Simulation summary

At the r2SCAN shifted to the HSE06 gap level, Ac$_{5}$Bi$_{2}$O$_{10}$Cl (C2/m) shows a refractive index at 589 nm at 5° to the c axis of 2.05, a RI at 589 nm (along b) of 2.09 and a RI at 589 nm (almost normal to the bc plane) of 2.10.
At the r2SCAN level, ZnIn2 (I4/mcm) shows a per-atom electron population of the occupied Zn(3d) states of 10, a normalized first moment of the occupied Zn 3d projected density of states about E$_{F}$ of -7.84 eV, a per-atom electron population of the occupied In(5s) states of 1.4, a normalized first moment of the occupied In 5s projected density of states about E$_{F}$ of -4.79 eV, a per-atom electron population of the occupied In(5p) states of 2.1 and a normalized first moment of the occupied In 5p projected density of states about E$_{F}$ of -3.70 eV.
At the HSE06+SOC level, electrons in Ru2Si3 (Pbcn) shows a Seebeck coefficient α for a doping density of 1e+18/cm³ at 900 K of -652 μV/K, a Seebeck coefficient α for a doping density of 1e+19/cm³ at 900 K of -501 μV/K, a Seebeck coefficient α for a doping density of 1e+20/cm³ at 900 K of -304 μV/K and a Seebeck coefficient α for a doping density of 1e+21/cm³ at 900 K of -122 μV/K.
According to r2SCAN, Hf$_{2}$Ge (hafnium germanide) (P$\bar{6}$2m) has a calculated fundamental gap including spin–orbit effects of 0.00 eV. Experimentally, Hf2Ge (I4/mcm) has a band gap of 0 eV (metallic, no gap).
At the r2SCAN+U level, NiTi$_{4}$(PO$_{4}$)$_{6}$ (R$\bar{3}$) shows an average volume per atom of 12 Å3/atom.
At the r2SCAN+U level, CaFe$_{2}$Sb$_{2}$(PO$_{4}$)$_{6}$ (R$\bar{3}$) shows an abs(m$_{spin}$) on Fe (SOC) of 4.05 Bohr magnetons.
According to PBEsol, ordered Sn$_{1.5}$Ge$_{0.5}$CPb (R3m) has an electronic density of states near the Fermi level (within about 0.4 eV) of 0.369 states/eV per atom and a frequency of the highest optical mode at Γ in the computed cell of 665.8 cm⁻¹.
According to r2SCAN, Co$_{3}$Al$_{2}$B$_{2}$ (cobalt aluminum boride) (Cmmm) has a calculated band gap of 0.0 eV.